Computed values

CsInSe6Sn2 (P1, #1) / DFT (r2SCAN) / theoretical density 4.77 g/cm³ / energy above the lowest-energy combination of other phases -20 meV/atom / cohesive energy Ec 3.22 eV/atom; vs expt.: CsInSe6Sn2 (trigonal): density = 5.02 g/cm³ (X-ray density)
cerium orthotantalate (P2/c, #13) / DFT (PBE) / atomic volume 14 Å³/atom; vs expt.: CeTaO4 (P21/c): volume = 13.36 Å³/atom (diffraction)
zinc monoxide (P42/mnm, #136) / DFT (r2SCAN) / atomic volume 12 Å³/atom; vs expt.: ZnO (P63mc): volume = 11.90 Å³/atom (293 K, diffraction)
face-centered cubic iridium, +3% (001) biaxial strain, out-of-plane dimension fixed / optB88-vdW / basal-plane ρλ 3.748 10⁻¹⁶ Ω m² / product of resistivity and electron mean free path along the c direction 4.009 10⁻¹⁶ Ω m² / strain energy per atom 57.33 meV/atom / avg. in-plane stress (+ = tension) 19.28 GPa
CoGe2Ta6 (P-62m, #189) / DFT (PBE) / calculated bandgap 0.0 eV
Pt2Se6Sn (P-3m1, #164), In_Pt defect, In doping level: 25% / r2SCAN+D3(BJ) / lattice parameter a 3.783 Å / unit cell dimension c 16.72 Å / mean distance between the dopant and its 6 nearest neighbours 2.721 Å / ΔV_atom/V_atom 1.198 %
smithsonite (ZnCO3) (R-3c), at 5 GPa / DFT (PBEsol) / static dielectric constant κ 9; vs expt.: ZnCO3 (smithsonite, R-3c) at ambient pressure: static permittivity = 9.5
γ-molybdenum monocarbide (P-6m2, #187), under an applied pressure of 5 GPa / PET-OMAD-S (machine-learned potential) / single-crystal elastic constant C44 221.5 GPa / Poisson's ratio (Hill) 0.236 / polycrystalline longitudinal sound velocity 8.453 km/s / polycrystalline shear wave velocity 4.971 km/s / θD^el 761.2 K; vs expt.: MoC (phase not stated) at ambient pressure: Poisson's ratio = 0.2038 (298 K, sample density 7.60 g/cm3, not fully dense), Debye temperature = 620 K
LaMgPd2 (Fm-3m, #225) / DFT (PBE) / net magnetic moment μ 0.0 μ_B/atom
Be5Sc (P6/mmm, #191) / DFT (r2SCAN) / bulk resistivity at room temperature 9 uOhm cm
AgCsTe (Pnma, #62) / DFT (r2SCAN) / theoretical density 4.89 g/cm³ / cohesive energy Ec 2.67 eV/atom
Al4HgNi (R-3m, #166), biaxially strained by -3% in the (0001) plane / DFT (PBEsol) / DOS within ~0.2 eV of EF 0.294 states/eV per atom / strain energy per atom 14.92 meV/atom / avg. in-plane stress (+ = tension) -4.723 GPa